DFT results

Task: estimate the r²SCAN result for tetragonal Bi2 Ca1 Rh1 (space group P4/nmm).
Answer: cell parameter a 4.558 Å and cell parameter along the c axis 9.950 Å

Task: estimate the r²SCAN result for rhombohedral Ge2 S1 Se3 Sn2 (space group R3m).
Answer: cell parameter a 4.016 Å, cell parameter along the c axis 43.63 Å, mass per unit volume 5.327 g/cm³ and average nearest-neighbor distance 2.703 Å

Task: estimate the r²SCAN result for tetragonal Ti1 V5 W2 (space group I4/mmm).
Answer: cell parameter a 6.120 Å and cell parameter along the c axis 6.106 Å

Task: estimate the r2SCAN+D3(BJ) result for CSe2 (space group Cmce) (at 4 GPa).
Answer: cell parameter a 5.839 Å, lattice constant b 5.313 Å, cell parameter along the c axis 8.642 Å, mass per unit volume 4.211 g/cm³, average nearest-neighbor distance 1.690 Å and mean first-shell distance at the Se site 1.690 Å

Experiment gives SbI3 (R-3) a = 7.48 Å (BiI3 type).
Task: estimate the revPBE result for rhombohedral antimony triiodide (space group R-3) (remark: it relaxed far from the starting structure).
Answer: cell parameter a 7.979 Å and cell parameter along the c axis 28.602 Å

Experiment gives As4S3 (Pnma) a = 9.12, b = 7.99, c = 10.1 Å (diffraction, on the paper's own axes).
Task: estimate the LDA result for dimorphite (tetraarsenic trisulfide).
Answer: cell parameter a 8.682 Å, lattice constant b 7.683 Å and cell parameter along the c axis 9.800 Å

Task: estimate the r²SCAN result for tetragonal Au1 Bi2 Cu1 Sr4 (space group P4/mmm).
Answer: cell parameter a 5.634 Å, cell parameter along the c axis 7.930 Å, mass per unit volume 6.788 g/cm³ and average nearest-neighbor distance 3.443 Å

Task: estimate the r²SCAN result for rhombohedral Al1 Bi1 La1 O6 Ru1 (space group R3).
Answer: cell parameter a 5.589 Å, cell parameter along the c axis 12.97 Å, mass per unit volume 8.122 g/cm³ and average nearest-neighbor distance 2.018 Å

Q: What does vdW-DF-cx give for monoclinic Cs2 P2 Se6 Sn1 (space group P2_1/c)?
A: The cell parameter a is 10.118 Å, the lattice constant b is 13.026 Å, the cell parameter along the c axis is 10.777 Å and the angle β between lattice vectors a and c is 94.26 degrees.

Q: What does r²SCAN give for CaAg4P2 (space group Cmmm) (-0.8% biaxial strain in the (001) plane)?
A: The cell parameter a is 4.104 Å, the lattice constant b is 14.96 Å, the cell parameter along the c axis is 4.157 Å, the mass per unit volume is 6.941 g/cm³, the average nearest-neighbor distance is 2.572 Å and the minimum first-shell distance around Ag is 2.593 Å.

In the lab, unstrained In2Se (phase not stated) shows a density of 6.17 g/cm³.
Q: What does r²SCAN give for trigonal indium(I) selenide (space group P-3m1) (-0.5% (11-20) biaxial strain)?
A: The cell parameter a is 4.122 Å, the cell parameter along the c axis is 5.525 Å, the mass per unit volume is 6.276 g/cm³, the average nearest-neighbor distance is 2.931 Å, the minimum first-shell distance around In is 2.931 Å and the longest In bond length in the first coordination shell is 3.167 Å.

Task: estimate the GGA-PBEsol result for tetragonal Au1 Cd2 Co2 Rh1 Ta2 (space group P-4m2).
Answer: cell parameter a 4.117 Å, cell parameter along the c axis 14.37 Å, mass per unit volume 13.70 g/cm³, average nearest-neighbor distance 2.695 Å, minimum first-shell distance around Co 2.633 Å and longest Co bond length in the first coordination shell 2.911 Å

In the lab, YMnO3 (P63cm) shows a = 6.146, c = 11.401 Å (polycrystal, X-ray diffraction).
Q: What does PBE+D3 give for YMnO3 (space group P63cm)?
A: The cell parameter a is 6.100 Å and the cell parameter along the c axis is 11.478 Å.

Experiment gives Li2ZnSnSe4 (Pc) a = 6.685, b = 7.03 Å (single crystal, 296 K, single-crystal X-ray diffraction, on the paper's own axes).
Task: estimate the B3LYP result for wurtz-kesterite Li2ZnSnSe4.
Answer: cell parameter a 6.847 Å, lattice constant b 7.188 Å, cell parameter along the c axis 10.891 Å and angle β between lattice vectors a and c 128.90 degrees

Q: What does r²SCAN give for tetragonal Ag1 Hf2 Pd3 (space group P4mm)?
A: The cell parameter a is 3.443 Å, the cell parameter along the c axis is 8.706 Å, the mass per unit volume is 12.62 g/cm³ and the average nearest-neighbor distance is 2.789 Å.

Task: estimate the r2SCAN+D3(BJ) result for monoclinic C2 Nb4 S1 Se1 Te2 (space group Cm).
Answer: cell parameter a 19.40 Å, lattice constant b 3.350 Å, cell parameter along the c axis 5.794 Å, mass per unit volume 7.042 g/cm³, average nearest-neighbor distance 2.417 Å and lattice angle β of the conventional cell 107.4 degrees